DFT results

We ran r²SCAN with HSE06 band edges on the Mg_{Y} defect in M-type YTaO4 (Δμ at the growth limit of lowest defect ΔH_f) (remark: further charges may be stable) and found that its defect formation enthalpy with the Fermi energy at midgap is 0.63 eV. We ran r2SCAN meta-GGA on Ag6Zn in R-3m and found that its interband ε_2 at 3 eV is 0.40 and its interband ε_2 at 5 eV is 3.7. When the (110) surface plane of Ti5CuSb2 in I4/mcm (Ti2Sb2 termination above 2 Ti) is calculated with r2SCAN meta-GGA, the work function Φ is 3.98 eV. We ran r2SCAN meta-GGA on NdCo2B2 in I4/mmm and found that its volume-normalized absorption cross section of a small nanosphere in water (400–700 nm) is 20 μm²/μm³ and its volume-normalized absorption cross section of a small nanosphere in water (700–1350 nm) is 5.6 μm²/μm³. We ran optB88-vdW on RhNiAl2 in Cm and found that its N(E) within ~0.2 eV of E_F is 0.404 states/eV per atom and its mean carrier speed at the Fermi energy is 4.774 10⁵ m/s. When Ti6C2O in P42/mnm is calculated with r2SCAN meta-GGA, the volume is 12.8 Å3/atom. We ran PET-MAD-S 1.6 (machine-learned potential) on MgGeN2 in R3m (+1% uniaxial strain along [0001], other dimensions held) and found that its lowest optical-branch frequency at the BZ center (negative for an imaginary mode) is 170.5 cm⁻¹. When Ra3AlO5 in I4/mcm is calculated with r2SCAN meta-GGA, the calculated energy gap E_g in the insulating spin channel is 5.00 eV. We ran HSE06 hybrid DFT on Na2U2SiO8F2 in I41/amd and found that its calculated direct gap E_g^dir is 4.23 eV, its calculated band gap in the presence of spin-orbit coupling is 3.87 eV and its calculated direct gap E_g,dir with spin-orbit coupling included is 3.87 eV. When Rb3CoO2 in Pnma is calculated with r2SCAN meta-GGA (remark: without LO-TO splitting), the highest phonon wavenumber at q = 0 (without LO–TO splitting) is 720 cm⁻¹. When TlCdAlF6 in Imma is calculated with r2SCAN meta-GGA, the EFG V_zz (Tl) is 2.76 ×10²¹ V/m², the thallium electric field gradient (EFG) asymmetry parameter is 0.67, the EFG V_zz (Cd) is 10.2 ×10²¹ V/m², the cadmium electric field gradient (EFG) asymmetry parameter is 0.57, the EFG V_zz (Al) is 1.54 ×10²¹ V/m² and the aluminum electric field gradient (EFG) asymmetry parameter is 0.03. When Ag3AsS3 in C2/c is calculated with r2SCAN meta-GGA, the formation enthalpy is -0.17 eV per atom. In the lab, Ag3AsS3 (R3c) shows a formation enthalpy of -121.4 kJ/mol (powder, 298 K, EMF with solid electrolyte). We ran r2SCAN meta-GGA on ZrSiC2 in P3m1 (under 10 GPa pressure) and found that its lattice parameter a is 3.316 angstrom, its cell parameter along the c axis is 5.316 angstrom, its density is 4.702 g/cm3, its mean nearest-neighbour distance is 1.923 angstrom, its minimum distance from Si to its nearest neighbors is 1.826 angstrom and its maximum first-shell bond length around silicon is 1.974 angstrom. When B-type Ho2Si2O7 is calculated with HSE06 hybrid DFT (remark: 4f levels left out), the calculated direct gap E_g^dir is 6.62 eV. We ran HSE06 + spin-orbit coupling on Ge/GaAs0.875P0.125 on GaAs(110) and found that its band offset VBM(Ge) − VBM(GaAs0.875P0.125) is 0.618 eV, its calculated band gap of Ge is 0.711 eV and its calculated band gap of GaAs0.875P0.125 is 1.39 eV. When ordered BeS0.5Se0.5 in I-42d (uniaxial strain ∥ [100]: +1.6%) is calculated with r2SCAN meta-GGA (remark: without LO-TO splitting), the highest phonon wavenumber at q = 0 (without LO–TO splitting) is 628 cm⁻¹. When CdSnP2 (101) [I-42d]/ZnSnP2 (101) [I-42d], coincidence cell 3 is calculated with r²SCAN+rVV10, the work of separation (WoS) is 1.83 J m-2 and the closest approach of atoms across the junction is 2.36 angstrom. We ran r2SCAN meta-GGA on the (11-1) surface plane of SrPbO2 in P2_1/c and found that its surface energy per unit area is 0.37 J m-2. We ran r2SCAN meta-GGA on Ta3W2Mo in Cmmm and found that its C11 is 347 GPa, its C12 is 215 GPa, its C13 is 187 GPa, its C22 is 345 GPa, its C23 is 188 GPa and its C33 is 387 GPa. We ran r²SCAN+rVV10 on Rb8Bi2Se in Immm and found that its energy above hull (E_hull) is 17 meV atom⁻¹, its cohesive energy E_c is 1.99 eV per atom, its density is 4.02 g/cm3 and its ΔE_f with SOC is -0.669 eV per atom. When YRhPdAu in Pmmm is calculated with r2SCAN meta-GGA, the DOS at the Fermi level is 0.52 per eV per atom. When the (1-10) surface plane of Ag2F5 in P-1 (Ag termination above 2 F and, on the other side, F termination above F and Ag2F2) is calculated with r2SCAN meta-GGA, the γ_avg is 0.32 J m-2 and the azimuthally averaged mean surface stress (tensile > 0) is -0.2 N/m. When RbAg2FeV2O8 in P-3 is calculated with r²SCAN+U, the energy above hull (E_hull) is 0.0 meV atom⁻¹ and the density is 5.07 g/cm3. We ran HSE06 hybrid DFT on holes in TmPdAs in Pnma and found that its peak τ-scaled power factor σS²/τ at room temperature is 4.6 ×10¹⁰ W/(m K² s), its peak τ-scaled power factor σS²/τ at 600 K is 5.6 ×10¹⁰ W/(m K² s) and its peak τ-scaled power factor σS²/τ at 900 K is 6.8 ×10¹⁰ W/(m K² s).